KRhO2 (R-3m) by GGA-PBEsol -> C33 181.4 GPa, C44 60.71 GPa, Poisson's ratio (Hill) 0.262, longitudinal wave speed cL in a polycrystal 6.231 km s⁻¹, transverse elastic wave velocity in the polycrystal 3.536 km s⁻¹, Debye temperature derived from elastic moduli 506.5 K
Ti2AlC MAX phase (P63/mmc) by r²SCAN -> calculated band-gap energy 0.00 eV [lab value: band gap 0 eV (MAX phase, a metal, no gap)]
NaCl-type lithium iodide, (001)-plane biaxial strain: +1.5%, cell clamped out of plane by HSE06@PBE -> calculated band-gap energy 5.23 eV [lab value: unstrained LiI (Fm-3m): band gap 5.9 eV]
Sb2Se3 (antimony selenide) (Pnma), free-standing 2D crystal, thickness of 2 layers by PBE+D3(BJ) -> cleavage energy 0.55 J/m²
hexagonal WC (P-6m2), +1% biaxial strain in the (0001) plane by r²SCAN -> average volume per atom 10.6 Å³ per atom [lab value: unstrained WC (P-6m2): volume 10.38 Å³/atom (diffraction)]
Pd (Fm-3m), +2.4% uniaxial strain along [001], other dimensions held by r²SCAN -> ρ(300 K) 10.8 uOhm cm [lab value: unstrained Pd (Fm-3m): resistivity 11 μΩ cm (293 K)]
MgZnSi (F-43m) by r²SCAN -> formation enthalpy -0.05 eV atom⁻¹
CaCdZnN2 (P3m1) by r²SCAN -> average volume per atom 14.0 Å³ per atom
PdIn2 (Fm-3m) by r²SCAN -> net spin moment 0.00 μB/atom
CdAs2 (I4122), at 0.5 GPa by GGA-PBEsol -> frequency of the lowest Γ-point optical mode (negative values denote imaginary frequencies) 49.80 1/cm, lattice thermal conductivity (κxx + κyy + κzz)/3 at 300 K 3.162 W m-1 K-1, lattice thermal conductivity κ⊥ (normal to c) at 300 K 2.321 W m-1 K-1, κL,c(300 K) 4.844 W m-1 K-1, κl,avg (300 K, no isotope scattering) 3.180 W m-1 K-1
Li2InSb (Fm-3m) by r²SCAN -> mass per unit volume 4.95 g/cm3, atomisation energy per atom 2.47 eV atom⁻¹, density of states at the Fermi level 0.016 per eV per atom
ordered Sn0.5Ge0.5 (100) (Pmna), H-terminated 6.4 Å slab by GGA-PBEsol -> surface ionization potential 4.63 eV